Calculated properties

We ran r2SCAN on SiPN$_{3}$ (space group Cc) and found that its elastic constant (C46) is -1.3 GPa.
We ran r2SCAN+U on rosiaite-type MnSb$_{2}$O$_{6}$ and found that its sizes of spin moments (with spin-orbit coupling, Mn) is 4.36 μB.
When TiSe$_{2}$ (space group P6$_{3}$mc) (at 1 gigapascals) is calculated with r2SCAN+D3(BJ), the volume is 21.6 Å³/atom. In experiments on TiSe2 (P-3m1) at ambient pressure, the volume is 21.80 Å³/atom (diffraction).
When La$_{2}$YPt$_{2}$ (space group P4/mbm) is calculated with r2SCAN, the states at the Fermi level is 1.06 per eV per atom.